First-principles data

1. Co2GaAl in P4/mmm: r2SCAN largest atom-resolved magnetic moment 0.64 μB, magnetization 0.00 T, abs(P(EF)) 0.0 %, energy by which FM order is favored over the best competing order -34 meV per magnetic atom
2. Ce2MnFe3 in R-3m: r2SCAN largest atom-resolved magnetic moment 3.19 μB, magnetization 0.80 T, abs(P(EF)) 75 %
3. beta-Fe₂O(PO₄): r2SCANh largest atom-resolved magnetic moment 3.80 μB, magnetization 0.00 T, energy by which FM order is favored over the best competing order -58 meV per magnetic atom [measured: Fe2O(PO4) (Pnma): ordered moment 4.22 μB (for Fe, the larger of two iron sites, at 12.1 K)]
4. TiFeB in Pnma: PBEsol largest atom-resolved magnetic moment 0.99 μB, magnetization 0.00 T, abs(P(EF)) 0.0 %, energy by which FM order is favored over the best competing order -6 meV per magnetic atom
5. B2 FeCo in Pm3̄m: r2SCAN largest atom-resolved magnetic moment 3.09 μB, magnetization 2.46 T, abs(P(EF)) 18 %, energy by which FM order is favored over the best competing order 339 meV per magnetic atom [measured: ordered moment 3 μB (B2, for Fe, ordered alloy, approximate value, polarised neutron diffraction), saturation magnetisation 2.433 T (wairauite)]
6. U₅N₄F in P1̄: r2SCAN largest atom-resolved magnetic moment 1.90 μB, magnetization 0.00 T, abs(P(EF)) 0.0 %, energy by which FM order is favored over the best competing order -25 meV per magnetic atom
7. KNiO₂ in P2₁2₁2₁: r2SCAN+U largest atom-resolved magnetic moment 1.80 μB, magnetization 0.00 T, energy by which FM order is favored over the best competing order -175.5 meV per magnetic atom
8. Rb₂MnAuF₈ in C2/m: r2SCAN+U+rVV10 largest atom-resolved magnetic moment 3.22 μB, magnetization 0.00 T, energy by which FM order is favored over the best competing order -4 meV per magnetic atom
9. UReO6 in Pnma: r2SCAN largest atom-resolved magnetic moment 0.80 μB, magnetization 0.00 T, energy by which FM order is favored over the best competing order -1 meV per magnetic atom
10. Sr₂HfReO₆ in I4/m: r2SCAN largest atom-resolved magnetic moment 1.36 μB, magnetization 0.00 T, energy by which FM order is favored over the best competing order -90.3 meV per magnetic atom
11. KCu₂F₅ in I4/mmm: r2SCAN largest atom-resolved magnetic moment 0.71 μB, magnetization 0.00 T, energy by which FM order is favored over the best competing order -122.2 meV per magnetic atom
12. Fe₂ThO₄ in I4₁/amd: r2SCAN+U largest atom-resolved magnetic moment 3.38 μB, magnetization 0.00 T, energy by which FM order is favored over the best competing order -34 meV per magnetic atom